Computed values

Crystal  Symmetry  Case  Functional  B0 [GPa]  measured
B8Cr5Ta4  I4/m  -  DFT (r2SCAN)  260  -
FeMoNb4  P4/mmm  -  DFT (r2SCAN)  189  -
Ca4O9Ta2  P63/m  -  DFT (r2SCAN)  108  -
gray tin (tin)  -  -  B3LYP  36  bulk modulus = 43 GPa (diamond cubic (alpha))
BaGaRhZn  R3m  -  DFT (r2SCAN)  62  -
Mg2Hg3ZnS6  P3m1  on the lattice of Cd2Hg3ZnS6  PET-OMat-S (machine-learned potential)  44  -
Ag2Au4In3  C2/m  -  DFT (r2SCAN)  89  -
S3SeSr5Te  Cm  -  PET-MAD-S 1.6 (machine-learned potential)  46  -
Y8CuZn2  C2/m  -  DFT (r2SCAN)  51  -
Al2FeIr  Fm-3m  -  DFT (r2SCAN)  186  -
Mn3O4 (trimanganese tetraoxide)  I41/amd  -  r²SCAN+U  142  bulk modulus = 134 GPa (tetragonal spinel, powder, high-pressure XRD)
CsKPdC2  P3m1  -  DFT (r2SCAN)  33  -
Ba3Zn8  Immm  -  DFT (r2SCAN)  37  -
Sr2Pt4SnGeSi2  P-4m2  1 + 1 superlattice  PET-MAD-S 1.6 (machine-learned potential)  112  -
Hg2Cd2ZnTe5  Cm  -  r²SCAN+rVV10  44  -
Hf3Zr3AlBi2  P-62m  -  DFT (r2SCAN)  108  -